Computed values

| Compound | Symmetry | System | observed | Functional | Remark | Result |
|---|---|---|---|---|---|---|
| PtNi₃Al₄ | I4/mmm | - | - | r2SCAN meta-GGA | - | lattice constant a 4.113 Å; lattice constant c 11.79 Å |
| Ta₄CrW₃N₄ | I4mm | - | - | r2SCAN meta-GGA | - | lattice constant a 4.329 Å; lattice constant c 15.49 Å; density 15.83 g/cm³; mean distance to the nearest neighbour 2.171 Å; shortest distance from Cr to its first shell of neighbours 2.098 Å; longest distance from Cr to its first shell of neighbours 2.098 Å |
| Co3Sn4 | C2/m | no spin | - | DFT (PBEsol) | - | lattice constant a 12.14 Å; lattice constant b 3.992 Å; lattice constant c 5.154 Å; density 9.002 g/cm³; mean distance to the nearest neighbour 2.544 Å |
| YFeCd5 | P4/mmm | -1.6% biaxial strain in the (110) plane | - | DFT (PBEsol) | not the ground state | lattice constant a 4.634 Å; lattice constant c 6.895 Å; density 7.933 g/cm³; mean distance to the nearest neighbour 2.817 Å; shortest distance from Cd to its first shell of neighbours 2.708 Å; longest distance from Cd to its first shell of neighbours 3.332 Å |
| wurtzite MgTe | P63mc | - | a = 4.54, c = 7.395 Å | OFR2 | - | lattice constant a 4.544 Å; lattice constant c 7.369 Å |
| Nb₁₀Ga₆C | P3̄1m | Ti-on-Nb substitution (TiNb) (site 1 of 3), 1 in 30 | - | r2SCAN meta-GGA | - | lattice constant a 7.741 Å; lattice constant c 5.256 Å; mean distance from the doped site to its 8 nearest neighbours 2.671 Å; change in volume per atom -0.306 % |
| ordered In₀.₅Ga₀.₅F₃ | R3̄ | Cd-on-In substitution (CdIn), 1 in 4 | - | r2SCAN meta-GGA | doubtful | lattice constant a 5.094 Å; lattice constant c 13.87 Å; change in volume per atom 0.037 % |
| Al₄NP₂Sb | P4̄m2 | -0.8% biaxial strain in the (110) plane | - | HSE06 hybrid DFT | - | lattice constant a 3.819 Å; lattice constant c 10.32 Å; density 3.371 g/cm³; mean distance to the nearest neighbour 2.258 Å; shortest distance from P to its first shell of neighbours 2.343 Å; longest distance from P to its first shell of neighbours 2.349 Å |
| Ba₃CaSn₂O₉ | P3̄m1 | - | - | r2SCAN meta-GGA | - | lattice constant a 5.970 Å; lattice constant c 7.421 Å; density 6.042 g/cm³; mean distance to the nearest neighbour 2.247 Å; shortest distance from Ba to its first shell of neighbours 2.974 Å; longest distance from Ba to its first shell of neighbours 3.061 Å |
| LaBr₂ | R3m | - | - | r2SCAN+D3(BJ) | - | lattice constant a 4.109 Å; lattice constant c 20.77 Å; density 4.898 g/cm³; mean distance to the nearest neighbour 3.044 Å; shortest distance from Br to its first shell of neighbours 3.044 Å; longest distance from Br to its first shell of neighbours 3.044 Å |
| BaNiO₃ | P6₃mc | +2% biaxial strain in the (0001) plane | unstrained BaNiO3 (P63mc): a = 5.631, c = 4.808 Å (diffraction) | DFT (PBEsol) | - | lattice constant a 5.699 Å; lattice constant c 4.775 Å; density 6.034 g/cm³; mean distance to the nearest neighbour 2.060 Å; shortest distance from O to its first shell of neighbours 1.869 Å; longest distance from O to its first shell of neighbours 1.873 Å |
| Pd₃In | Pm3̄m | - | - | r2SCAN meta-GGA | - | lattice constant a 4.006 Å; density 11.21 g/cm³; mean distance to the nearest neighbour 2.833 Å; shortest distance from In to its first shell of neighbours 2.833 Å; longest distance from In to its first shell of neighbours 2.833 Å |